DFT results

* C<sub>17</sub>H<sub>17</sub>N<sub>3</sub> [P-1, no. 2]: r2SCAN+rVV10 mean Bader charge (C) 0.05 e, mean Bader charge (H) 0.05 e, mean Bader charge (N) -0.55 e
* HfZrO<sub>4</sub> [I4<sub>1</sub>md, no. 109]: r2SCAN largest Pockels coefficient 0.03 pm/V, largest n3r 0.34 pm/V, largest n3r over the permittivity along the field 0.02 pm/V
* SrInMoF<sub>6</sub> [P-31c, no. 163]: r2SCAN+U field gradient Vzz (Sr) 8.08 ×10²¹ V/m², field gradient's asymmetry (Sr) 0.00, quadrupole coupling size (Sr) 59.6 MHz, highest NQR line (Sr) 9.94 MHz, field gradient Vzz (In) 1.28 ×10²¹ V/m², field gradient's asymmetry (In) 0.00
* La<sub>2</sub>TaNbN<sub>4</sub>O<sub>2</sub> [Pm, no. 6], with the lattice vectors of Y<sub>2</sub>TaNbN<sub>4</sub>O<sub>2</sub>: r2SCAN calculated smallest direct gap 2.510 eV
* Y<sub>3</sub>SiS<sub>2</sub> [Immm, no. 71]: r2SCAN reflectance (450 nm) 30 %, reflectance (550 nm) 31 %, reflectance (633 nm) 31 %, reflectance (650 nm) 30 %
* Fe<sub>2</sub>CoPt<sub>4</sub>Cu [P4mm, no. 99]: r2SCAN energy of formation -0.26 eV per atom
* RuSbAs [Pmn21]: r2SCAN nearest neighbours (Ru–As) 2.48 Å, nearest neighbours (Ru–Sb) 2.62 Å
* Ni<sub>2</sub>Ga [P-3m1, no. 164]: r2SCAN nearest neighbours (Ni–Ga) 2.35 Å, nearest neighbours (Ni–Ni) 2.48 Å
* InScB<sub>2</sub>N<sub>4</sub> [I-42m, no. 121]: PBEsol static permittivity 16.2
* alpha-Bi<sub>2</sub>Se<sub>3</sub>, uniaxially strained by -4.5% along [0001]: rVV10 volume 29.3 Å³ per atom [measured: unstrained Bi2Se3 (R-3m): volume 28.38 Å³/atom (diffraction)]
* V<sub>3</sub>MnIr<sub>4</sub> [Cmmm, no. 65]: r2SCAN log moment slope with log volume 2.09, hydrostatic bulk modulus 254 GPa
* amorphous 44ZnO-30.4GeO<sub>2</sub>-20.9WO<sub>3</sub>-4.7Ga<sub>2</sub>O<sub>3</sub> (mol%): r2SCAN+rVV10 (remark: a learned potential made the glass) Cahill-Pohl minimum thermal conductivity at 300 K 0.77 W/(m K), Cahill-Pohl minimum thermal conductivity at high temperature 0.83 W/(m K), longitudinal speed of sound 4.05 km/s, transverse speed of sound 2.20 km/s